Simulation summary

CoMg [P4/mmm] was studied in DFT-LDA, where its volume equals 13.1 Å³/atom. In the lab, CoMg (Fd-3m) shows a volume of 15.57 Å³/atom (diffraction).
Within TASK, Au3PSSe3 [Cm] is found to have a hole mass (harmonic mean over directions) of 0.436 m_e.
Within r²SCAN+rVV10, Ag₂BaGeS₄(110) (I4̄2m) covered by HoMg(110) (Pm3̄m) (remark: this method failed a lab check: work of separation) is found to have a work of separation of 1.98 J/m².
WTi₂O₆ [C2/m] was studied in HSE06 hybrid DFT, where its sizes of the largest moments within atomic spheres (W) equals 0.89 μB and its sizes of the largest moments within atomic spheres (Ti) equals 0.11 μB.
Hg4Cd3Se2Te5 [R3m] (on the lattice of Hg4Zn3Se2Te5) was studied in r2SCAN meta-GGA, where its calculated band gap equals 0.00 eV.
Within MS2, marcasite-type OsAs₂ is found to have a calculated least direct gap of 1.02 eV.
Ag₃Ni₂La₂ [C2/m] was studied in r2SCAN meta-GGA, where its field gradient Vzz (La) equals 4.49 ×10²¹ V/m², its field gradient's asymmetry (La) equals 0.31, its quadrupole coupling size (La) equals 22.3 MHz, its highest NQR line (La) equals 4.74 MHz, its field gradient Vzz (Ni) equals 6.10 ×10²¹ V/m² and its field gradient's asymmetry (Ni) equals 0.40.
Cu₈MgSc₃ [P3m1] was studied in r2SCAN meta-GGA, where its states at the Fermi level equals 0.57 per eV per atom.
Mg₃Tl₂Br₈ [C2/m] was studied in r²SCAN+rVV10 shifted to the HSE06 gap, where its refractive index at 589 nm (along b) equals 1.92, its refractive index at 589 nm (along c) equals 1.93 and its refractive index at 589 nm (perpendicular to the bc plane) equals 2.01.
Within DFT-LDA, Na₂CsAs [Fm3̄m] (remark: without LO-TO splitting) is found to have a highest zone-center phonon of 147 cm-1.
Within DFT-LDA, Ta₃Ti₅Ba₃NaO₂₁ [Cmc2₁] is found to have a magnetic moment of 0.00 μB/atom.
CoMn₅Ti₆ [Immm] was studied in r2SCAN meta-GGA, where its bulk modulus equals 95 GPa.
Within r2SCAN meta-GGA, Ti2Bi [I4/mmm] (at 8 GPa) is found to have a lattice constant a of 3.968 Å, a lattice constant c of 14.40 Å, a density of 8.928 g/cm³, a mean distance to the nearest neighbour of 2.797 Å, a shortest distance from Ti to its first shell of neighbours of 2.792 Å and a longest distance from Ti to its first shell of neighbours of 3.050 Å.
Within r2SCAN meta-GGA, PtK₂RbO₂ [Pnnm] is found to have a formation energy of -1.10 eV/atom.
Within r²SCAN+rVV10, C7H9CuNO7P2 [P-1] is found to have an energy above hull of 208 meV/atom, a cohesive energy of 4.86 eV/atom and a density of 2.35 g/cm³.
A Ba antisite on the Mg site in Bi₂MgBa₂ [Cmc2₁] (growth conditions giving the lowest defect formation energy) was studied in r²SCAN+rVV10 with HSE06 band edges, where its formation energy with Fermi level in mid gap equals 1.09 eV.
Within HSE06 hybrid DFT, Bi₂Ba₅OSe [P4/mmm] is found to have a calculated smallest direct gap of 1.052 eV, a shear modulus (Hill average) of 20.78 GPa, a Young's modulus (Hill average) of 51.92 GPa, an elastic constant C11 of 65.96 GPa, an elastic constant C12 of 18.58 GPa and an elastic constant C13 of 19.19 GPa.
Within HSE06 + SOC, holes in ZnAl2Se4 [I-4] is found to have a Seebeck coefficient at 600 K (doping 1e+18 per cm³) of 699 μV/K, a Seebeck coefficient at 600 K (doping 1e+19 per cm³) of 502 μV/K, a Seebeck coefficient at 600 K (doping 1e+20 per cm³) of 308 μV/K and a Seebeck coefficient at 600 K (doping 1e+21 per cm³) of 144 μV/K.
A substitutional Be impurity at the Al site in Al₂MgS₄ [Pnma] (4c site (0.41, 0.25, 0.91)) was studied in r²SCAN with HSE06 band edges, where its unpaired electrons (charge +1) equals 0.00, its unpaired electrons (charge 0) equals 1 and its unpaired electrons (charge -1) equals 0.00.
hexagonal InTbO₃ [P6₃cm] was studied in r2SCAN meta-GGA (remark: signs depend on the cell's orientation), where its second-harmonic coefficient (d31) equals -0.80 pm/V and its second-harmonic coefficient (d33) equals 0.55 pm/V.
Within r2SCAN meta-GGA, AgMg₂Gd [Fm3̄m] is found to have an elastic constant (C11) of 69.9 GPa, an elastic constant (C12) of 40.2 GPa and an elastic constant (C44) of 26.9 GPa.
Within r²SCAN+U, NiO [Fm3̄m] is found to have a bulk modulus of 213 GPa. In experiments on it, the bulk modulus is 195 GPa (bunsenite, periclase group, adiabatic, from compression data, Birch-Murnaghan fit).
Within r2SCAN meta-GGA, Zr5N2 [C2/c] is found to have a unscreened plasma energy of free electrons of 2.17 eV, a least unscreened plasma energy over polarisations of 2.02 eV, a lowest plasmon of 16.79 eV, a sunlight absorbed by an opaque piece of 46 %, a daylight through a 10 nm film of 30 % and a width of hyperbolic range of 0.00 eV.
NH₄LiBeF₄ [Pna2₁] was studied in r2SCAN meta-GGA, where its highest phonon frequency equals 3464 cm-1, its highest longitudinal phonon frequency at gamma equals 3463 cm-1, its mean phonon frequency equals 901 cm-1, its Debye temperature of the mean phonon frequency equals 1729 K, its widest phonon gap equals 1474 cm-1 and its zero point energy equals 167.6 meV/atom.